MgMn2FeC (#123)
functional: r2SCAN
max. atomic-sphere spin moment m_s: 3.00 μB

V2Fe3Al (#65)
functional: r2SCAN
max. atomic-sphere spin moment m_s: 1.80 μB

SrCa7Mn6Ti2O24 (#38)
functional: r2SCAN+U
max. atomic-sphere spin moment m_s: 2.52 μB
average spin splitting within 1 eV below the valence band maximum: 0.014 eV
mean spin splitting ⟨ΔE_s⟩ of the empty bands (lowest 1 eV): 0.007 eV
energy of the lowest competing magnetic order relative to the lowest altermagnetic order: 1.9 meV per magnetic atom

LaCmCl6 (#174)
functional: r2SCAN+rVV10
max. atomic-sphere spin moment m_s: 6.78 μB

Cr3NiB6 (#38)
functional: r2SCAN
max. atomic-sphere spin moment m_s: 1.90 μB

Mn5Ga2B2 (#64)
functional: r2SCAN
max. atomic-sphere spin moment m_s: 2.79 μB
energy of the lowest competing magnetic order relative to the lowest altermagnetic order: -71 meV per magnetic atom

ScTiCr4 (I-4m2)
functional: r2SCAN
max. atomic-sphere spin moment m_s: 2.38 μB
average spin splitting within 1 eV below the valence band maximum: 0.169 eV
mean spin splitting ⟨ΔE_s⟩ of the empty bands (lowest 1 eV): 0.21 eV

K2Co3O6 (#5)
functional: r2SCAN+U
max. atomic-sphere spin moment m_s: 1.08 μB

Na2Gd2MgSi4O12F2 (#14)
functional: r2SCAN
max. atomic-sphere spin moment m_s: 6.86 μB
energy of the lowest competing magnetic order relative to the lowest altermagnetic order: -0.8 meV per magnetic atom

Rb3Mn2Cl4F3 (#44)
functional: r2SCAN+U
max. atomic-sphere spin moment m_s: 4.22 μB
energy of the lowest competing magnetic order relative to the lowest altermagnetic order: -18 meV per magnetic atom

NiAu5 (#38)
functional: r2SCAN
max. atomic-sphere spin moment m_s: 0.76 μB

Rb2USi3O9 (#176)
functional: r2SCAN+U
max. atomic-sphere spin moment m_s: 1.69 μB
average spin splitting within 1 eV below the valence band maximum: 0.000 eV
mean spin splitting ⟨ΔE_s⟩ of the empty bands (lowest 1 eV): 0.00 eV
energy of the lowest competing magnetic order relative to the lowest altermagnetic order: 0.0 meV per magnetic atom

Tl3LaCe2Se6 (C2/m)
functional: r2SCAN+rVV10
max. atomic-sphere spin moment m_s: 1.02 μB

TlBa2LaCu2O7 (#25)
functional: r2SCAN+U
max. atomic-sphere spin moment m_s: 0.58 μB
energy of the lowest competing magnetic order relative to the lowest altermagnetic order: -157 meV per magnetic atom

Rb3Re2NCl10 (#139)
functional: r2SCAN+rVV10
max. atomic-sphere spin moment m_s: 0.79 μB

V6PtSn (Pm-3)
functional: r2SCAN
max. atomic-sphere spin moment m_s: 0.88 μB

Cu2AuF6 (#15)
functional: r2SCAN+U
max. atomic-sphere spin moment m_s: 0.74 μB
energy of the lowest competing magnetic order relative to the lowest altermagnetic order: -30 meV per magnetic atom

AgCu3F7 (C2/m)
functional: r2SCAN+U
max. atomic-sphere spin moment m_s: 0.80 μB

HfTi4In3 (#123)
functional: r2SCAN
max. atomic-sphere spin moment m_s: 0.78 μB

Rb3AgNi2Cl9 (#164)
functional: r2SCAN+U
max. atomic-sphere spin moment m_s: 1.60 μB

Na3Cu2IrO6 (#12)
functional: r2SCAN+U
max. atomic-sphere spin moment m_s: 0.80 μB

Sr2CuFeO3S (#129)
functional: r2SCAN
max. atomic-sphere spin moment m_s: 3.61 μB
measured: ordered moment = 3.42 μB (for Fe, 1.5 K, neutron powder diffraction)

Ti3Mn2Au (#123)
functional: r2SCAN
max. atomic-sphere spin moment m_s: 2.77 μB

MgWPt6 (#123)
functional: r2SCAN
max. atomic-sphere spin moment m_s: 0.10 μB